DFT results

r2SCAN gives KBiF6 [Ia-3] (remark: has imaginary modes) a wavenumber of the most imaginary phonon mode of -27 1/cm, a high-frequency edge of the phonon DOS of 589 1/cm and a highest zone-center longitudinal optical phonon frequency of 589 1/cm.
r2SCAN predicts that K1 Na1 O4 Os1 [I-4] has an electron band mass of 3.40 m0.
HISS gives AlB2-type manganese diboride a density of states within about 0.4 eV of the Fermi energy of 0.067 states/eV per atom and a largest single-site spin moment (m_max) of 3.651 μ_B. In experiments on it, the ordered moment is 2.6 μB (powder, for Mn, neutron diffraction).
r2SCAN predicts that Ga6 Hf1 Ni6 [Immm] has a N(E_F) of 0.53 per eV per atom.
HSE06 + spin-orbit coupling gives positive charge carriers (holes) in O3 S1 Y3 [R-3] a maximum power factor divided by relaxation time at 300 K of 21 ×10¹⁰ W/(m K² s), a maximum power factor divided by relaxation time at 600 K of 25 ×10¹⁰ W/(m K² s) and a maximum power factor divided by relaxation time at 900 K of 26 ×10¹⁰ W/(m K² s).
GFN1-xTB (tight binding) gives anatase titanium dioxide (-2% isotropic strain within the (100) plane) an energy relative to the unstrained structure of 3.539 meV atom⁻¹ and an average in-plane normal stress (+ tensile, − compressive) of -3.103 GPa.
r2SCAN predicts that Sr2EuTl3 [P4/mmm] has a modulus of the europium nuclear quadrupole coupling e²Qq/h of 32.8 MHz and a highest-frequency Eu NQR line of 9.83 MHz.
r2SCAN predicts that Bi1 O6 W1 Y1 [P-31c] has an ab-plane effective electron mass of 0.92 m0 and a c-axis electron effective mass of 0.68 m0.
r²SCAN + spin-orbit coupling predicts that positive charge carriers (holes) in Ca6 O1 Si2 [Fm-3m] (remark: The undoped crystal's own electrons and holes change the coefficient by 10 μV/K or more up to 10¹⁹ per cm³ at 600 K and up to 10²⁰ at 900 K, and the second set's often at heavier doping and lower temperature too. Those values, of which some even have their sign reversed, hang on the gap, and on giving electrons and holes the same relaxation time. r2SCAN usually makes a gap too narrow. HSE06 gives these bands a gap of 0.73 eV) has a Seebeck coefficient at 300 K and a carrier concentration of 1e+18 cm⁻³ of 743 μV/K, a Seebeck coefficient at 300 K and a carrier concentration of 1e+19 cm⁻³ of 546 μV/K, a Seebeck coefficient at 300 K and a carrier concentration of 1e+20 cm⁻³ of 348 μV/K and a Seebeck coefficient at 300 K and a carrier concentration of 1e+21 cm⁻³ of 151 μV/K.
r²SCAN+rVV10 gives RuWO5 [P21/c] a max. atomic moment of 0.92 μ_B, a net magnetization of 0.00 T and a min(E_non-FM) − E_FM of -23 meV per magnetic atom.
HSE06 gives O vacancy in La2OSeF2 [R-3m] (remark: further charges may be stable) a double donor level (2+/+) above E_v of 2.10 eV, a double donor level (2+/+) below E_c of 1.67 eV, a donor level (+/0) above E_v of 3.13 eV, a donor level (+/0) below E_c of 0.63 eV, an acceptor level (0/-) above E_v of 3.13 eV and an acceptor level (0/-) below E_c of 0.63 eV.
r²SCAN+D3 gives Sr2YbNbO6 [P21/c] a calculated bandgap of 0.97 eV.